Computed values

1. Ge6 Ir7 Lu4 (No. 229): DFT (r2SCAN) colour CIELAB (L*) 75, colour CIELAB (a*) 0.00, colour CIELAB (b*) -3, colour CIELAB (C*) 3
2. Mn2Pd9Au (P4/mmm): DFT (r2SCAN) mean Bader basin volume (Mn) 10.8 Å³, mean Bader basin volume (Pd) 15.8 Å³, mean Bader basin volume (Au) 17.2 Å³
3. L21 ScCu2In, under biaxial strain of -2% in the (001) plane: DFT (r2SCAN) density 7.511 g/cm³, mean distance to the nearest neighbour 2.742 Å, shortest distance from In to its first shell of neighbours 2.742 Å, longest distance from In to its first shell of neighbours 2.742 Å, strain normal to the (001) plane 2.607 %
4. K2TaSbO6 (Fm-3m): DFT (r2SCAN) nearest neighbours (Sb–O) 1.99 Å, nearest neighbours (Ta–O) 1.99 Å, nearest neighbours (K–O) 2.81 Å
5. LaVO4 (I41/a), on the lattice of LaTaO4: DFT (PBEsol) computed band gap 3.03 eV; vs observed: unstrained LaVO4 (monoclinic monazite, P21/c): band gap = 3.4 eV (powder, 300 K, diffuse reflectance)
6. Nb5 O8 Ra1 (No. 83): DFT (r2SCAN) resistivity times mean free path along worst axis 47.1 ×10⁻¹⁶ Ω m²
7. Ga1 Ta2 (No. 140): DFT (r2SCAN) plasma frequency 3.89 eV, rms Fermi velocity 4.59 ×10⁵ m/s, resistivity times mean free path 15.1 ×10⁻¹⁶ Ω m², lowest plasma frequency 3.15 eV, highest plasma frequency 5.06 eV, resistivity times mean free path along best axis 9.55 ×10⁻¹⁶ Ω m²
8. weberite-type Y3TaO7 (No. 20): DFT (r2SCAN) specific heat at 300 K 0.389 J/(g K)